Computed values

Q: What does r2SCAN+U give for KCoB4O6F3 (P21/c)?
A: The T_MFA is 1.3 K and the Curie–Weiss temperature is 1.3 K.

Q: What does r²SCAN give for Ti2ZnIn (P4/mmm)?
A: The T_MFA is 533 K, the magnon band width is 548 meV, the fastest spin-wave speed is 36 km/s and the minimum spin-wave velocity is 15 km/s.

Task: estimate the r²SCAN result for Ba3Fe2SnO9 (P-3m1).
Answer: T_MFA 734 K, Curie–Weiss temperature 734 K and magnon band width 194 meV

Q: What does r²SCAN give for CaCu2O3 (Cmmm)?
A: The T_MFA is 481 K, the Curie–Weiss temperature is -293 K, the magnon band width is 438 meV and the fastest spin-wave speed is 210 km/s.

Q: What does r²SCAN give for HfCrGe (Pnma)?
A: The T_MFA is 1710 K, the Curie–Weiss temperature is -1470 K and the magnon band width is 365 meV.

Task: estimate the r²SCAN result for Ti3Ni2RhGa3 (P-62m).
Answer: T_MFA 88 K and Curie–Weiss temperature 88 K

Task: estimate the r2SCAN+U+rVV10 result for Cs2NaMoCl6 double perovskite.
Answer: T_MFA 4.1 K, Curie–Weiss temperature -12 K, magnon band width 1.4 meV and fastest spin-wave speed 1.1 km/s

Q: What does r²SCAN give for Sc10Sn3As3 (P-62m)?
A: The T_MFA is 76 K, the Curie–Weiss temperature is 48 K and the fastest spin-wave speed is 40 km/s.

Task: estimate the r²SCAN result for ZrFeAs (Pnma).
Answer: T_MFA 1130 K, Curie–Weiss temperature 715 K, magnon band width 433 meV and fastest spin-wave speed 37 km/s

Q: What does r2SCAN+U+rVV10 give for Fr2NaCrCl6 (Fm-3m)?
A: The T_MFA is 1.9 K, the Curie–Weiss temperature is -5.6 K, the magnon band width is 0.65 meV and the fastest spin-wave speed is 0.51 km/s.

Task: estimate the r2SCAN+rVV10 result for antifluorite K2ReCl6.
Answer: T_MFA 35 K, Curie–Weiss temperature -106 K, magnon band width 12 meV and fastest spin-wave speed 9.0 km/s
When it is measured, the Curie-Weiss temperature is -88 K (magnetic susceptibility).

Q: What does r²SCAN give for La2CoIr (Amm2)?
A: The T_MFA is 436 K.

Q: What does r²SCAN give for SrAg2InF8 (P-1)?
A: The T_MFA is 189 K, the Curie–Weiss temperature is 189 K and the magnon band width is 390 meV.

Q: What does r²SCAN give for CsFe2Cl8 (C2/m)?
A: The T_MFA is 202 K, the Curie–Weiss temperature is 149 K, the magnon band width is 44 meV, the fastest spin-wave speed is 7.8 km/s and the minimum spin-wave velocity is 1.3 km/s.

Task: estimate the r2SCAN+U result for Rb2Mn(SO4)F3 (P21/c).
Answer: T_MFA 25 K, Curie–Weiss temperature -25 K, magnon band width 3.3 meV and fastest spin-wave speed 1.8 km/s

Task: estimate the r²SCAN result for Ba2IrF8 (C2/m).
Answer: T_MFA 5.4 K and Curie–Weiss temperature -5.5 K

Task: estimate the r²SCAN result for KCrS2 (R-3m).
Answer: T_MFA 223 K and Curie–Weiss temperature 221 K
Measurements on it find a Curie-Weiss temperature of 112 K.